Calculated properties

LuTlFr2F6 [Fm-3m] by HSE06 => calculated band gap 6.0 eV
C4H10Cl2CuN2O4 [C2/c] by HSE06 => calculated least direct gap 3.78 eV
La2Ni4SnSb3 [P-4m2], (111) surface, no spin by r2SCAN => surface energy 1.1 J/m²
(001)-oriented Sc3S4 surface [C2/m] by r2SCAN => work function 4.1 eV
Sn2Cu2Te3 [P21/c], at 1 gigapascals by HSE06 => calculated band gap 0.0 eV
inverse spinel SnZn2O4 [P4122], hydrogen interstitial defect by HSE06 => transition level above valence band (+1/0) 3.29 eV, transition level below conduction band (+1/0) 0.03 eV
cubic antiperovskite BiSr3N, mobile electrons by HSE06 + SOC => highest power factor over relaxation time (with a coefficient of at least 100 microvolt per K, 900 K) 29 ×10¹⁰ W/(m K² s)
MgYScPt2 [I-4m2], +1.5% biaxial strain in the (001) plane, other dimensions held by r2SCAN => lowest optical phonon at the zone centre (negative if imaginary) 49.61 cm⁻¹
InCo2Mn [Fm-3m] by revTPSS (remark: doubtful: it includes the strain energy of another functional's geometry) => energy of formation 0.0 eV per atom
Ag2InGaTe4 [I-4], at 4 GPa by evGW@r2SCAN => calculated smallest direct gap 1.418 eV [measured: AgGa0.5In0.5Te2 (alloy, I-42d): band gap = 1.12 eV (film, 295 K, optical absorption edge)]
crystalline NbZrN2 on amorphous HfSiO4 with 4.5 O/nm² between them by r2SCAN with HSE06 band edges (remark: a learned potential made the glass; doubtful) => hole barrier 3.883 eV
Al4MoW2Ge2 [C2] by r2SCAN => mean Bader basin volume (W) 22.8 Å³, mean Bader basin volume (Mo) 22.6 Å³, mean Bader basin volume (Al) 8.0 Å³, mean Bader basin volume (Ge) 17.6 Å³
C10H7Br5O2 [Cc] by r2SCAN+rVV10 => energy above hull 237 meV/atom, cohesive energy 4.57 eV/atom, density 2.80 g/cm³
PbTeWO6 [P3] by mTASK => calculated smallest direct gap 3.976 eV
cubic SrS(100)/trigonal BaMg2Bi2(0001) interface by r2SCAN+rVV10 with HSE06 band edges => valence offset (film less substrate) -2.78 eV, conduction offset (film less substrate) 0.0665 eV
(301)-oriented Pd4MgH4 surface [I4/m] by r2SCAN => surface energy 1.0 J/m²